## monoclinic GaLiN2Sr [P2/m]
r2SCAN meta-GGA results
atomic volume: 12.9 Å³ per atom
experiment: GaLiN2Sr (C2/m): volume 13.00 Å³/atom (diffraction)

## monoclinic Hf4O11Y2 [Cm]
DFT (PBE) results
density ρ: 8.49 g/cm³
energy relative to competing phases: 1 meV/atom
cohesive energy (E_coh): 7.54 eV/atom

## orthorhombic Cl2N2TiZr [Pmm2], 2D slab, 3-layer slab
MACE-MPA-0+D3(BJ) (machine-learned potential) results
cleaving energy: 0.31 J m-2

## tetragonal AlBa2LiSn2 [P-4m2]
DFT (PBE) results
ΔE_f: -0.56 eV/atom

## CoNi2Al4 [P4/mmm]
r2SCAN meta-GGA results
atomic volume: 13.0 Å³ per atom

## rhombohedral C2NbZr [R-3m]
DFT (PBEsol) results
ΔE_f: -0.81 eV/atom

## tetragonal AgAlTi2 [I4/mmm]
optB86b-vdW results
density ρ: 5.88 g/cm³
energy relative to competing phases: 64 meV/atom
density of states at the Fermi energy: 1.38 per eV per atom

## cubic InIr2Sc [Fm-3m]
r2SCAN meta-GGA results
shear modulus: 92 GPa
Young's modulus E: 239 GPa

## nickel monosilicide, (010)-cut slab, roughly 10 Å in thickness, outermost Ni sites occupied by Co
AM05 results
computed band gap: 0.00 eV

## delafossite CuO2Rh
DFT (PBEsol) results
remark: without LO-TO splitting
highest phonon wavenumber at q = 0 (without LO–TO splitting): 688 cm⁻¹

## orthorhombic La4Si3 [Cmcm]
r2SCAN meta-GGA results
total magnetic moment per atom: 0.00 Bohr magnetons per atom

## monoclinic AlGa5Zn2 [Pm]
r2SCAN+rVV10 results
density ρ: 5.74 g/cm³
cohesive energy (E_coh): 2.73 eV/atom
density of states at the Fermi energy: 0.262 per eV per atom

## hexagonal LuS6TlZr2 [P63/mcm]
r2SCAN+rVV10 results
density ρ: 4.54 g/cm³
energy relative to competing phases: 24 meV/atom
cohesive energy (E_coh): 5.47 eV/atom

## orthorhombic Cs2S4Ti [C2221]
r2SCAN+rVV10 results
computed band gap: 1.33 eV

## cubic GaMo4Se4Te4 [F-43m]
DFT (PBE) results
total magnetic moment per atom: 0.08 Bohr magnetons per atom

## Tl4TiSe4 [P21/c]
r2SCAN+rVV10 results
density ρ: 7.20 g/cm³
energy relative to competing phases: -27 meV/atom
cohesive energy (E_coh): 3.55 eV/atom

## rhombohedral MgMn2O2P2Sr2 [R-3m]
r2SCAN meta-GGA results
ΔE_f: -1.62 eV/atom

## cubic Eu3OSi [Pm-3m]
r2SCAN meta-GGA results
atomic volume: 23.4 Å³ per atom

## orthorhombic AlCsF6Mg [Imma]
HSE06 hybrid DFT results
computed smallest direct gap: 9.52 eV

## hexagonal Al3Pd2Th [P6/mmm]
r2SCAN meta-GGA results
computed band gap: 0.00 eV

## BaWO4 [I-4]
PBE0 results
atomic volume: 16.1 Å³ per atom

## 3R-molybdenum disulfide [R3m], 2D slab, 3-layer slab
PET-OMAD-S+D3(BJ) (machine-learned potential) results
cleaving energy: 0.91 J m-2

## cubic Ag4Bi3Mg4Sb [P-43m]
PET-OMAD-S (machine-learned potential) results
S-wave velocity of the polycrystalline material: 1.399 km s⁻¹
Debye temperature (elastic): 163.3 K

## beta-Sn [I41/amd], at 1 GPa
DFT-LDA results
lowest ω_opt(Γ) (< 0 if imaginary): 45.83 cm⁻¹

## rhombohedral AlCoF6Li [R3]
r2SCAN+U results
atomic volume: 10.7 Å³ per atom

## ScCO3(OH) [C2/m]
r2SCAN+D4 results
total magnetic moment per atom: 0.00 Bohr magnetons per atom

## rhombohedral silver nickelate [R-3m]
r2SCAN+U results
density ρ: 7.19 g/cm³
energy relative to competing phases: -30 meV/atom
density of states at the Fermi energy: 0.24 per eV per atom

## Pd2Sn [Pnma]
DFT (PBE) results
computed band gap: 0.00 eV
experiment: band gap 0 eV (C37, a metal, no gap)

## hexagonal BeScSi [P63/mmc]
r2SCAN meta-GGA results
computed band gap: 0.00 eV

## HfNbSCl7 [P-1]
r2SCAN+rVV10 results
computed smallest direct gap: 2.25 eV

## spinel Cr2CuTe4
r2SCAN+rVV10 results
total magnetic moment per atom: 0.79 Bohr magnetons per atom
experiment: saturation moment per atom 0.704 μB (normal spinel)

## monoclinic AsNiP [Cc]
r2SCAN meta-GGA results
density ρ: 5.63 g/cm³
energy relative to competing phases: 80 meV/atom
cohesive energy (E_coh): 3.91 eV/atom